First-principles data

mullite-type Bi2Ga4O9
functional: G0W0 with the Bethe-Salpeter equation (from r2SCAN)
calculated optical bandgap at the G0W0/BSE level: 4.48 eV
lowest direct exciton energy (G0W0+BSE): 4.50 eV
calculated exciton binding energy included in the optical gap: 0.40 eV
observed: band gap 2.75 eV (powder)

CdIn2GeN4 (#31)
functional: G0W0 with the Wannier-Mott model (from r2SCAN)
remark: with the binding by the Wannier-Mott model
calculated optical bandgap at the G0W0/BSE level: 1.35 eV
lowest direct exciton energy (G0W0+BSE): 1.35 eV

tetragonal CaWO4
functional: G0W0 with the Bethe-Salpeter equation (from r2SCAN)
calculated optical bandgap at the G0W0/BSE level: 5.06 eV
lowest direct exciton energy (G0W0+BSE): 5.06 eV
calculated exciton binding energy included in the optical gap: 1.51 eV